Simulation summary

ScAuTe<sub>2</sub> [I-42d, tetragonal]
functional: HSE06
mean atomic volume: 33.2 Å^3/atom

Pd<sub>2</sub>Y<sub>7</sub>Te<sub>2</sub> [Imm2, orthorhombic]
functional: r²SCAN+rVV10
mean atomic volume: 27.3 Å^3/atom

K<sub>2</sub>AtBr [R-3m, rhombohedral]
functional: r²SCAN+rVV10
mean atomic volume: 40.3 Å^3/atom

Cu<sub>2</sub>BaSe<sub>2</sub> [I4/mmm, tetragonal]
functional: r2SCAN
mean atomic volume: 21.5 Å^3/atom
measured: volume = 21.52 Å³/atom (diffraction)

WNb<sub>6</sub>Si [Pm-3, cubic]
functional: HSE06
mean atomic volume: 17.0 Å^3/atom

Na2BiNbO6 [R3]
functional: r2SCAN
mean atomic volume: 13.6 Å^3/atom

Co<sub>2</sub>BaGeO<sub>6</sub> [Pbcm, orthorhombic]
functional: r²SCAN+U
mean atomic volume: 13.0 Å^3/atom

MoCs<sub>2</sub>I<sub>3</sub>Br<sub>3</sub> [P-3m1, trigonal], under biaxial strain of +1% in the (0001) plane
functional: r2SCAN
mean atomic volume: 40.0 Å^3/atom

Hg<sub>2</sub>AgBSe<sub>4</sub> [I-4, tetragonal]
functional: PBEsol
mean atomic volume: 23.6 Å^3/atom

wolframite InTaO4 [P2/c]
functional: optB86b-vdW
mean atomic volume: 12.2 Å^3/atom
measured: volume = 11.98 Å³/atom (diffraction)

Ag<sub>5</sub>PSe<sub>6</sub> [C2/m, monoclinic]
functional: r2SCAN
mean atomic volume: 20.6 Å^3/atom

BaAgCs<sub>2</sub>Br<sub>5</sub> [Cmc2<sub>1</sub>, orthorhombic]
functional: r²SCAN+rVV10
mean atomic volume: 38.1 Å^3/atom